DFT results

Q: What does r2SCAN give for GaNi3Ca2 in P63/mmc?
A: The bulk modulus is 90 GPa.

Q: What does r2SCAN give for Ir8ZrY3 in R3m?
A: The mean Bader basin volume (Y) is 13.8 Å³, the mean Bader basin volume (Zr) is 14.0 Å³ and the mean Bader basin volume (Ir) is 19.4 Å³.

Q: What does r2SCAN + SOC give for CaCs4Cl6 in R-3c?
A: The valence spin splitting is 0.00 meV, the valence spin splitting coefficient α is 0.00 eV Å, the conduction spin splitting is 0.00 meV and the conduction spin splitting coefficient α is 0.00 eV Å.

Task: estimate the r2SCAN result for platinum monosilicide in Cmcm.
Answer: formation energy -0.62 eV per atom
As measured, PtSi (Pnma) has a formation enthalpy of -120 kJ/mol (298.15 K).

Q: What does r2SCAN give for a neutral Ag vacancy (12-fold site) in InCuAg4 in P4/mmm (24-site supercell, all Δμ = 0 relative to the elemental phases)?
A: The formation energy is 0.47 eV.

Task: estimate the PBEsol+SOC result for Co2PrB2 in I4/mmm.
Answer: density of states within about 0.4 eV of the Fermi level 1.427 states/eV per atom, largest spin moment on one atom 1.722 μB and largest orbital moment on one atom, in size 1.525 μB

Task: estimate the r2SCAN+rVV10 result for AuTe2I in Pmma.
Answer: mean Bader basin volume (Au) 23.4 Å³, mean Bader basin volume (Te) 29.7 Å³ and mean Bader basin volume (I) 41.1 Å³

Task: estimate the PBEsol result for neutral antisite Rh on the Si sublattice in Rh4YSi2 in P42/mnm (28-site supercell, all Δμ = 0 relative to the elemental phases).
Answer: formation energy 2.93 eV

Q: What does r2SCAN+U give for InGeMoO6 in P42nm (remark: without LO-TO splitting)?
A: The highest zone-center phonon is 817 cm⁻¹.

Q: What does r2SCAN give for ZnMgSe2 in P3m1?
A: The energy above hull is 95 meV/atom, the cohesive energy is 3.13 eV/atom and the density is 4.57 g/cm³.

Task: estimate the r2SCAN result for InAg4Ba2Ge3 in P-4m2.
Answer: interband ε2 (0.5 eV) 69, interband ε2 (0.75 eV) 36, interband ε2 (1 eV) 26, interband ε2 (1.25 eV) 21, interband ε2 (1.5 eV) 14 and interband ε2 (2 eV) 8.2

Q: What does HSE06 + SOC give for p-type carriers in Cu3PSe2S2 in Pmn21?
A: The Seebeck coefficient at 900 K (doping 1e+18 per cm³) is 697 μV/K, the Seebeck coefficient at 900 K (doping 1e+19 per cm³) is 500 μV/K, the Seebeck coefficient at 900 K (doping 1e+20 per cm³) is 306 μV/K and the Seebeck coefficient at 900 K (doping 1e+21 per cm³) is 141 μV/K.

Task: estimate the r2SCAN result for niobium monofluoride in C2/m.
Answer: formation energy -2.04 eV per atom

Task: estimate the r2SCAN+rVV10 result for In2ScCsBr6 in P21/c.
Answer: energy above hull 43 meV/atom, cohesive energy 3.40 eV/atom and density 4.22 g/cm³

Task: estimate the r2SCAN+D4 result for tantalum(IV) telluride in P21/m.
Answer: formation energy -0.40 eV per atom

Task: estimate the r2SCAN+rVV10 result for SnFeAg2Se4 in Pmn21 (absolute temperature 300 K).
Answer: median free path (heat carriers) 13 nm, median speed (heat carriers) 1.3 km/s and median lifetime (heat carriers) 10 ps

Task: estimate the HSE06 result for SnAuCu in I4/mmm ((001) in-plane biaxial strain of +1.5%, no out-of-plane cell relaxation) (remark: without LO-TO splitting).
Answer: highest zone-center phonon 164 cm⁻¹

Task: estimate the r2SCAN result for Ti3N in R-3c.
Answer: formation energy -1.07 eV per atom

Task: estimate the PBEsol result for PbGe3 in P-4m2 (remark: without LO-TO splitting).
Answer: highest zone-center phonon 241 cm⁻¹

Task: estimate the r2SCAN+rVV10 with HSE06 band edges result for F-43m AlAs(110) on Amm2 BaTiO3(010).
Answer: valence offset (film less substrate) 3.39 eV and conduction offset (film less substrate) 1.86 eV

Q: What does r2SCAN give for Al2GaAs3 in Cc?
A: The strongest Raman line is 252 cm-1, the strongest Raman line percent of area is 13, the strongest Raman line efficiency is 180 ×10⁻⁹ per cm per sr, the total Raman efficiency is 1400 ×10⁻⁹ per cm per sr and the mean electronic permittivity is 9.15.

Q: What does r2SCAN+rVV10 give for Li3La2PaSe6 in C2/m?
A: The formation energy is -1.78 eV per atom.

Q: What does r2SCAN give for RuMgBiO6 in P-31c (absolute temperature 600 K)?
A: The frequency below which heat is carried (50%) is 66 cm-1 and the frequency below which heat is carried (90%) is 208 cm-1.

Task: estimate the r2SCAN+rVV10 result for C20H16Cu2N4O21V8 in P-1.
Answer: gap slope with pressure 3.8 meV/GPa, computed gap slope with log volume -0.07 eV, computed least direct gap slope with log volume -0.16 eV, log moment slope with log volume 0.02 and hydrostatic bulk modulus 18.9 GPa

Q: What does PBEsol give for CuIrCoBa in Cm?
A: The density of states within about 0.4 eV of the Fermi level is 0.700 states/eV per atom, the spin polarisation near the Fermi level is -25.70 %, the highest zone-centre vibration of the computed cell is 283.9 cm⁻¹, the largest spin moment on one atom is 1.150 μB and the energy of mixing from BaIr2Cu and BaCo2Cu in the R3m structure is -39.71 meV/atom.

Task: estimate the r2SCAN result for Al4As3Sb in R3m (uniaxial ε_[0001] = +2%, ε⊥ = 0).
Answer: hole mass (harmonic mean over directions) 0.272 m_e, energy relative to the unstrained cell 4.240 meV/atom and uniaxial stress, positive in tension 2.751 GPa

Q: What does r2SCAN+rVV10 give for germanium diphosphide in Pbam (absolute temperature 300 K)?
A: The median free path (heat carriers) is 87 nm, the median speed (heat carriers) is 2.5 km/s and the median lifetime (heat carriers) is 29 ps.

Task: estimate the r2SCAN+rVV10 with HSE06 band edges result for interstitial H in BeZn3Te4 in P-43m (growth conditions giving the lowest defect formation energy).
Answer: formation energy with Fermi level in mid gap 1.62 eV

Task: estimate the r2SCAN result for SnPd6Ca2 in P-3m1.
Answer: interband ε2 (0.5 eV) 43, interband ε2 (0.75 eV) 56, interband ε2 (1 eV) 30, interband ε2 (1.25 eV) 19, interband ε2 (1.5 eV) 18 and interband ε2 (2 eV) 16

Q: What does HSE06 give for ScPdSrSe3 in Cmcm?
A: The computed band gap is 0.00 eV.

Q: What does r2SCAN+rVV10 give for InHg2AgSe4 in I-42m?
A: The states at the Fermi level is 0.003 per eV per atom.

Task: estimate the PBEsol result for V4MoC4 in I4/m.
Answer: lowest optical phonon at the zone centre (negative if imaginary) 145.6 cm⁻¹